Simulation summary

Calculations on vanadium on the Zn site in BiZn2VO6 (P-1, no. 2) (Wyckoff 2i, at 0.28 0.39 0.67 in direct coordinates) with HSE06 yield a (+3/+2) triple donor level above the valence band of 1.54 eV, a (+3/+2) triple donor level below the conduction band of 2.50 eV, a (+2/+1) double donor level above the valence band of 2.19 eV, a (+2/+1) double donor level below the conduction band of 1.86 eV, a (+1/0) donor level above the valence band of 2.97 eV and a (+1/0) donor level below the conduction band of 1.08 eV.
Calculations on MgCu5 (Cmmm) with r²SCAN yield an interband ε2 at 3 eV of 7.6 and an interband ε2 at 5 eV of 5.7.
Calculations on MgVBO4 (Cmcm) with r2SCAN+U yield an electron effective mass me* along the b direction of 5.5 m₀, an electron effective mass along c of 9.6 m₀ and an electron effective mass along a of 12 m₀.
With r2SCAN+rVV10 with HSE06 band edges, we obtain for the point defect V_S in Cu2ZnGeTe3S (Cm, no. 8) (under the most favorable growth conditions for the defect) a formation energy (charge 0, Fermi level at VBM) of 1.50 eV, a formation energy (charge -1, Fermi level at VBM) of 2.15 eV and a formation energy (charge -2, Fermi level at VBM) of 3.13 eV.
With r²SCAN, we obtain for La2Zn17 (R-3m, no. 166) a ΔEf of -0.30 eV/atom. As measured, it has a formation enthalpy of -473 kJ/mol (at 298 K, by solution calorimetry in tin).
With PBEsol, for the best-conducting or the mean polarisation, we obtain for Sc7Al3 (Immm) (wavelength: 800, thickness: 10) (remark: above a zero of ε1 at 0.58 eV that is too damped to count) a ħω_p of the lowest plasmon (most conductive polarisation or polarisation average) of 13.32 eV.
With MACE-MPA-0 (machine-learned potential), we obtain for the point defect Sb_Bi in BiTeO3I (P2_1/c, no. 14) (1 out of 4) (remark: doubtful: it includes the strain energy of another functional's geometry) a substitutional energy of 0.35 eV.
Calculations on the (31-2) face of Sr5SeS4 (C2/m, no. 12) (top layer Sr5SeS4, then Sr5SeS4) with r2SCAN+rVV10 yield a direction-averaged surface stress (tensile positive) of 0.9 N/m.
Calculations on Pd2CuZn (P4/mmm, no. 123) with r²SCAN yield a color coordinate L* of 81, an a* of 1, a b* value of 5 and a metric chroma C*ab of 5.
Calculations on Y3Pd2In3 (P-62m) (-1.6% biaxial strain in the (0001) plane) with r²SCAN yield a volume of 23.1 Å³ per atom.
Calculations on Pd2NiSn4 (R-3m, no. 166) with HSE06 yield a computed bandgap of 0.00 eV.
Calculations on AlSbSe4 (C2/m, no. 12) with r2SCAN+rVV10 yield an interband ε2 at 3 eV of 4.6 and an interband ε2 at 5 eV of 13.
Calculations on Ti4CuAu (P4/mmm, no. 123) with r²SCAN yield a Ti 3d partial density of states at the Fermi level per eV per Ti atom of 0.47, a Cu 3d partial density of states at the Fermi level per eV per Cu atom of 0.074 and an Au 5d partial density of states at the Fermi level per eV per Au atom of 0.068.
With HSE06, we obtain for LaSc3S6 (P2_1/m, no. 11) an optical permittivity ε_opt of 6.93, a refraction index of 2.63, a birefringence Δn of 0.042, a reflectance in the transparent region below the gap of 0.202 and an electronic polarizability of 33.6 Å³ per formula unit.
Calculations on the tetragonal CuGaSe2 (101)/rhombohedral Th3N4 (0001) interface with r2SCAN+rVV10 yield a work of separation of 0.95 J m-2, a minimum interfacial distance of 1.87 Å and an interfacial dipole energy of 0.79 eV.
Calculations on TaW (P2_1/m, no. 11) with r²SCAN yield a volume of 16.8 Å³ per atom.
Calculations on Ca2ScWO6 (P21/c) with r2SCAN+U yield a d ln μ/d ln V of the magnetic moment μ of 0.56 and a hydrostatic bulk modulus of 164 GPa.
With r²SCAN, we obtain for Sc3Zn2In4 (C2/m, no. 12) a modulus of rigidity of 47.8 GPa, a modulus of elasticity of 119 GPa, a ν of 0.24, a theoretical density of 6.45 g/cm³, a hydrostatic bulk modulus of 75.1 GPa and an elastic anisotropy index Aᵁ of 0.11.
With vdW-DF3-opt2, we obtain for NaLa2CsTe4 (P2/m, no. 10) a minimum optical phonon frequency ω_min at the Γ point (imaginary modes negative) of 37.06 1/cm.
Calculations on AgZn5Al (C2/c, no. 15) with r²SCAN yield a density of states at the Fermi level of 0.21 per eV per atom.
Calculations on the (110) face of full-Heusler MnPd2Sn (slab thickness = 4.5 Å) with HSE06 yield a magnetic moment of 1.22 Bohr magnetons per atom.
With LDA, we obtain for Cu2ZnGeTe4 (I-42m) (-3% uniaxial strain along [110]) a computed bandgap of 0.00 eV.
Calculations on C26H36N4O8Zn (P-1, no. 2) with r2SCAN+rVV10 yield a Pugh's ratio B/G of 2.30, a longitudinal wave velocity of 3.83 km/s, a transverse wave speed cT of 2.01 km/s, an average speed of sound of 2.25 km/s, a Debye temp. of 327 K and a glass limit of κ_lat of 1.0 W/m·K.
Calculations on Ni3P (Pnma, no. 62) with r²SCAN yield a ΔEf of -0.42 eV/atom. In the lab, Ni3P (I-4) shows a formation enthalpy of -192 kJ/mol (interpolated from the trend with composition, by direct drop calorimetry).
With r²SCAN, we obtain for AgPtTeO6 (C2/c, no. 15) a paramagnetic Curie–Weiss temperature of -49 K.
With r²SCAN, we obtain for BaZn3V2O8(OH)2 (R-3m, no. 166) a Pugh's ratio B/G of 2.63, a longitudinal wave velocity of 5.73 km/s, a transverse wave speed cT of 2.88 km/s, an average speed of sound of 3.23 km/s, a Debye temp. of 422 K and a glass limit of κ_lat of 1.2 W/m·K.
Calculations on MnSe (Cmc21) with r²SCAN yield a computed bandgap of 2.38 eV. In the lab, MnSe (NaCl type, Fm-3m) shows a band gap of 2.5 eV.
With HSE06, we obtain for InAsSe3 (C2/m, no. 12) a computed smallest direct band-gap energy Eg,dir of 0.88 eV and a bandgap calculated with spin–orbit coupling (SOC) of 0.87 eV.
Calculations on VSe (P6_3/mmc, no. 194) ((0001) in-plane biaxial strain of -0.8%) with LDA+SOC (remark: not the ground state) yield a magnetic moment of 1.14 Bohr magnetons per atom.
Calculations on KZn4P3 (R-3m) with HSE06+SOC yield an intrinsic carrier density at 600 K of 1.3e+15 per cm³ and an intrinsic carrier density at 900 K of 1e+17 per cm³.
With r2SCAN+rVV10, we obtain for CrTi2S6 (C2/m, no. 12) (T = 600 K) an ω at 50% κph accumulation (100 nm grains) of 68 1/cm and an ω at 90% κph accumulation (100 nm grains) of 159 1/cm.
With PBE0, we obtain for Cl on O's site next to N on O's site in monoclinic ZrO2 (P21/c) a binding energy of the complex for (Cl_O-N_O) (q = +3) from Cl_O (q = +1) + N_O (q = +2) (positive means attraction) of 0.30 eV, a binding energy of the complex for (Cl_O-N_O) (q = 0) from Cl_O (q = +1) + N_O (q = -1) (positive means attraction) of 0.25 eV and a binding energy of the complex for (Cl_O-N_O) (q = -1) from Cl_O (q = 0) + N_O (q = -1) (positive means attraction) of 0.15 eV.